Simulation summary

r2SCAN+rVV10 run on L12-ordered Fe3Pt finished: net moment = 2.33 μB per atom [experiment: saturation moment per atom = 2.2 μB (Cu3Au (L1_2) type, ordered, extrapolated to 0 K, magnetization)]
r²SCAN run on EuMg2Ge2 [Fmmm] finished: net moment = 1.43 μB per atom
r²SCAN run on Fe7Co3Al10 [P4/mmm] finished: net moment = 0.00 μB per atom
r2SCAN+rVV10 run on PdOsS3 [P21/c] finished: net moment = 0.00 μB per atom
r²SCAN run on Sr2EuReO6 [P21/c] finished: net moment = 0.80 μB per atom
r²SCAN run on CaSc2BC3 [Cmcm] finished: net moment = 0.00 μB per atom
rev-vdW-DF2 run on CeRuBiO [P4/nmm] finished: net moment = 0.22 μB per atom
r2SCAN+rVV10 run on MnPo [P4/nmm] finished: net moment = 0.00 μB per atom
r2SCAN+rVV10 run on EuPb2Bi [P4/mmm] finished: net moment = 0.00 μB per atom
r2SCAN+U run on CuMg14MnO16 [P4/mmm] finished: net moment = 0.17 μB per atom
r2SCAN+U run on Ba3Fe2RhO9 [P-3m1] finished: net moment = 0.00 μB per atom
r2SCAN+U run on Na4CoTeO6 [P2/c] finished: net moment = 0.25 μB per atom
r²SCAN run on Np3P4 [I-43d] finished: net moment = 1.29 μB per atom
r²SCAN run on FeCo3Ga2 [P4/mmm] finished: net moment = 0.86 μB per atom
r²SCAN run on LiInS2 [Pna21] finished: net moment = 0.00 μB per atom
r²SCAN run on BaMn2P2 [I4/mmm] finished: net moment = 0.00 μB per atom
r²SCAN run on ZrV2Te4 [C2/m] (remark: not the ground state) finished: net moment = 0.68 μB per atom
r2SCAN+rVV10 run on YSn2TaN4 [P1] finished: net moment = 0.00 μB per atom
HSE06 run on Al4Si3O12 [I-42d] finished: net moment = 0.00 μB per atom
PBEsol run on Ba2Cu2CoO2S2 [I4/mmm] finished: net moment = 0.23 μB per atom
PBEsol+SOC run on NpGa6 [P4/mmm] finished: net moment = 0.00 μB per atom
r2SCAN+rVV10 run on Tl2HfF6 [P-3m1] finished: net moment = 0.00 μB per atom
r2SCAN+rVV10 run on Na2AcNpCl8 [P2/m] finished: net moment = 0.33 μB per atom
optB86b-vdW run on HfTeSe [P3m1] finished: net moment = 0.00 μB per atom
r²SCAN run on HfCrAs2 [P-3m1] finished: net moment = 0.00 μB per atom
revPBE+D3 run on GdSi [Pnma] (remark: in its own antiferromagnetic order) finished: net moment = 0.00 μB per atom [experiment: saturation moment per atom = 3.65 μB (single crystal, in a saturating field, 4.2 K, pulsed-field magnetization up to 40 T)]
r2SCAN+rVV10 run on Li3ScO3 [R-3] finished: net moment = 0.00 μB per atom
r²SCAN run on Lu3Sb2Se [P-3m1] finished: net moment = 0.00 μB per atom
r2SCAN+U run on NaLiMn2F6 [R3] finished: net moment = 0.00 μB per atom
r²SCAN run on BiPtIr2O6 [Cmmm] finished: net moment = 0.00 μB per atom
r2SCAN+rVV10 run on elpasolite Cs2NaLuCl6 [Fm-3m] finished: net moment = 0.00 μB per atom
r²SCAN run on TbDyTe2 [R-3m] (remark: 4f moments left out) finished: net moment = 0.00 μB per atom